First-principles data

When La2WO6 [I-42m] is calculated with PBE0, the mean atomic volume is 16.6 Å^3/atom. When La2WO6 (Pmn21) is measured, the volume is 15.04 Å³/atom (298 K, diffraction).

When tetragonal Mg(ClO<sub>2</sub>)<sub>2</sub>·6H<sub>2</sub>O [P4<sub>2</sub>/nmc, tetragonal] is calculated with r2SCAN+rVV10 shifted to the HSE06 gap, the n(E ⊥ c) at 589 nm is 1.52 and the n (E ∥ c, λ = 589 nm) is 1.48.

When Ca2MgAsP [Cmc21] is calculated with r2SCAN shifted to the HSE06 gap, the calculated E<sub>onset</sub> − E<sub>g</sub> is 0.44 eV, the photon energy hν at the 10 per micron onset of direct absorption is 2.95 eV, the optical absorption coefficient for vertical transitions at a wavelength of 589 nm is 0.00 per μm and the ideal solar cell efficiency for a 0.5 μm thick absorber with direct absorption only is 11.6 %.

We ran r2SCAN+rVV10 on 2H-vanadium diselenide and found that its calculated density is 5.61 g/cm3, its energy above the lowest-energy combination of other phases is 6 meV/atom and its cohesive energy (E<sub>coh</sub>) is 4.30 eV/atom.

When cubic Ca<sub>3</sub>PI<sub>3</sub>(1 1 0) surface [I4<sub>1</sub>32, cubic] (top layer half a plane of Ca<sub>2</sub>I<sub>4</sub>, then PI<sub>3</sub>, from the bulk band edges) is calculated with r2SCAN+rVV10, the E<sub>vac</sub> − E<sub>CBM</sub> is 2.95 eV.

We ran r2SCAN meta-GGA on monoclinic Hf<sub>6</sub>P<sub>2</sub>N [C2/m, monoclinic] and found that its plasma energy ħω_p is 3.20 eV, its rms band velocity at the Fermi level is 3.96 ×10⁵ m/s, its ρ·λ is 19.7 ×10⁻¹⁶ Ω m², its smallest principal plasma frequency is 2.22 eV, its largest principal value of ω<sub>p</sub> is 4.02 eV and its ρλ along the most favorable axis is 12.5 ×10⁻¹⁶ Ω m².

We ran r2SCAN + spin-orbit coupling on electrons in the conduction band of monoclinic Mg<sub>6</sub>Se<sub>5</sub>S [C2/m, monoclinic] and found that its thermoelectric power at 300 K and a carrier density of 1e+18 cm⁻³ is -442 μV/K, its thermoelectric power at 300 K and a carrier density of 1e+19 cm⁻³ is -249 μV/K, its thermoelectric power at 300 K and a carrier density of 1e+20 cm⁻³ is -89 μV/K and its thermoelectric power at 300 K and a carrier density of 1e+21 cm⁻³ is -22 μV/K.

When H₆NaRb₂Y [No. 225] is calculated with an estimate of Ce³⁺'s light (r2SCAN+U ΔSCF and a learned potential's force constants), the estimated Ce³⁺ Stokes shift is 0.21 eV and the predicted full width at half maximum of each of the two Ce³⁺ emission sub-bands at 300 K is 300 meV.

We ran r2SCAN+U+rVV10 on trigonal TlSrMn<sub>2</sub>Br<sub>8</sub> [P-3, trigonal] and found that its Mn spin moment magnitude (with SOC) is 4.27 μB and its total spin mag. moment incl. SO coupling is 9.02 μB per formula unit.

When monoclinic KCoTiSe<sub>3</sub> [P2<sub>1</sub>/m, monoclinic] is calculated with r2SCAN meta-GGA, the energy above hull (E<sub>hull</sub>) is 0.0 meV/atom, the cohesive energy (E<sub>coh</sub>) is 4.09 eV/atom and the calculated density is 4.53 g/cm3.

We ran r2SCAN+rVV10 with HSE06 band edges on Li at the Cd position in monoclinic Cd<sub>2</sub>ZnTe<sub>3</sub> [Cc, monoclinic] (site 4a at 0 0.08 0, in the growth that favours it most) and found that its formation energy E<sub>f</sub> of the defect with charge +1 for a Fermi level at the top of the valence band is 1.61 eV, its formation energy E<sub>f</sub> of the defect with charge 0 for a Fermi level at the top of the valence band is 0.91 eV and its formation energy E<sub>f</sub> of the defect with charge -1 for a Fermi level at the top of the valence band is 0.96 eV.

We ran r2SCAN meta-GGA on Magnéli phase tetravanadium heptoxide and found that its spin moment at the V site is 1.29 μB.

When monoclinic RbSbCl<sub>4</sub> [P2<sub>1</sub>/c, monoclinic] is calculated with r2SCAN+rVV10, the 4p orbital population per Rb atom (occupied states) is 6.0, the band center ε_4p − E<sub>VBM</sub> of occupied Rb states is -8.87 eV, the 5s orbital population per Sb atom (occupied states) is 1.9, the band center ε_5s − E<sub>VBM</sub> of occupied Sb states is -6.92 eV, the 5p orbital population per Sb atom (occupied states) is 2.0 and the 3p orbital population per Cl atom (occupied states) is 5.5.

When beta-InSe [P63/mmc] is calculated with r2SCAN's bands fitted to HSE06's (with spin-orbit coupling), the band gap used in the calculation (HSE06 with spin-orbit coupling) is 1.19 eV.

We ran r2SCAN meta-GGA on rhombohedral CaNi<sub>2</sub>RhGa<sub>4</sub> [R-3m, rhombohedral] and found that its 3d orbital population per Ni atom (occupied states) is 8.9, its barycentre of the filled part of the Ni 3d band referenced to the Fermi energy is -1.97 eV, its 4d orbital population per Rh atom (occupied states) is 8.4, its barycentre of the filled part of the Rh 4d band referenced to the Fermi energy is -3.07 eV, its 4s orbital population per Ga atom (occupied states) is 1.2 and its barycentre of the filled part of the Ga 4s band referenced to the Fermi energy is -6.71 eV.

When monoclinic Sr<sub>3</sub>B<sub>2</sub>Se<sub>6</sub> [C2/c, monoclinic] is calculated with r2SCAN+rVV10, the RMS atomic displacement (Sr, a axis, 298 K) is 0.109 angstrom, the RMS atomic displacement (Sr, b axis, 298 K) is 0.118 angstrom, the Sr c-axis RMS displacement at 298 K is 0.116 angstrom, the RMS atomic displacement (B, a axis, 298 K) is 0.110 angstrom, the RMS atomic displacement (B, b axis, 298 K) is 0.104 angstrom and the B c-axis RMS displacement at 298 K is 0.108 angstrom.